DFT results

As measured, Eu2In (Pnma) has a volume of 35.63 Å³/atom (diffraction). According to r2SCAN meta-GGA, Eu2In (No. 62) has a V/N of 33.8 Å³/atom.

According to r2SCAN meta-GGA, Sr4Pt2Ag (No. 166) has a V/N of 29.2 Å³/atom.

At the MACE-MPA-0 (machine-learned potential) level, WCuAl4 (No. 123) shows a V/N of 16.9 Å³/atom.

According to r2SCAN meta-GGA, Hg3CdSeTe3 (Pmm2) has a V/N of 33.9 Å³/atom.

At the r2SCAN meta-GGA level, Mg2CdPd3Zn2 (Immm) shows a V/N of 15.6 Å³/atom.

According to r2SCAN+rVV10, Ba3Ti2S7 (Cmmm) has a V/N of 23.6 Å³/atom.

According to r2SCAN+U, Mn3(P2O7)2 (No. 2) has a V/N of 12.8 Å³/atom.

At the r2SCAN+rVV10 level, ilmenite-type CuVO3 (R-3) shows a V/N of 9.8 Å³/atom.